AuSc6O12 [R-3, rhombohedral] by DFT-r2SCAN → theoretical electronic band gap 0.00 eV
ordered Sn0.25Si0.25Ge0.5 [P-4m2, tetragonal], -0.75% biaxial strain parallel to (001) by PBE0 → theoretical electronic band gap 1.29 eV
Zr2Bi [I4/mmm, tetragonal] by DFT-r2SCAN → theoretical electronic band gap 0.00 eV
Pd3AgCu2 (10-10) surface [P-3m1, trigonal], 7.1 Å thick film by r2SCAN+SOC → theoretical electronic band gap 0.00 eV
LaCo2Zn5 [Immm, orthorhombic] by DFT-r2SCAN → theoretical electronic band gap 0.00 eV
C10H16BrN3 [Cc] by DFT-HSE06 → theoretical electronic band gap 5.56 eV
Rb6ZnFeO5 [Cm, monoclinic] by DFT-HSE06 → theoretical electronic band gap 2.23 eV
C10H15N3O8 [P1, triclinic] by DFT-HSE06 → theoretical electronic band gap 5.76 eV
dimorphite (As4S3), at a pressure of 1 GPa by PBE0 → theoretical electronic band gap 3.32 eV
CsInO2 [P63/mmc] by GW (G0W0@r2SCAN) → theoretical electronic band gap 3.90 eV
Bi2Ir2O7 [Fd-3m, cubic], uniaxial [111] strain of +1.6% by DFT-r2SCAN → theoretical electronic band gap 0.00 eV; vs experiment: unstrained Bi2Ir2O7 (Fd-3m): band gap = 0 eV (a metal, no gap)
Zn3Al2 [R-3m, rhombohedral] by DFT-r2SCAN → theoretical electronic band gap 0.00 eV
BaSn2F10 [C2/c] by DFT-HSE06 → theoretical electronic band gap 6.92 eV
Ba3Fe2GeO9 [P-3m1, trigonal], lattice fixed to that of Ba3Fe2SnO9 by M06-SX → theoretical electronic band gap 0.00 eV
Sc4CoPt [C2/c] by DFT-r2SCAN → theoretical electronic band gap 0.00 eV
Hf2GeS4Se2 [Cm, monoclinic] by B3LYP → theoretical electronic band gap 1.39 eV
HgCu4S5 [I-4, tetragonal] by DFT-HSE06 → theoretical electronic band gap 0.00 eV
C6H20N4Si [P-1, triclinic] by r2SCAN+rVV10 → theoretical electronic band gap 4.10 eV
La2RhGe [Amm2, orthorhombic] by HISS → theoretical electronic band gap 0.00 eV
HfTiNi2Si2 [R3m], -1.5% biaxial strain in the (0001) plane by TM → theoretical electronic band gap 0.65 eV
TlTaO4 [P2/c, monoclinic] by DFT-HSE06 → theoretical electronic band gap 3.66 eV
ScMgCu4Al2 [P4/mmm, tetragonal] by DFT-r2SCAN → theoretical electronic band gap 0.00 eV
Li3Cd2RuO6 [C2/m, monoclinic] by DFT-HSE06 → theoretical electronic band gap 2.51 eV
K4NiPdS4 [C2/m, monoclinic], -1.2% biaxial strain parallel to (001) by DD-r2SCANH → theoretical electronic band gap 2.69 eV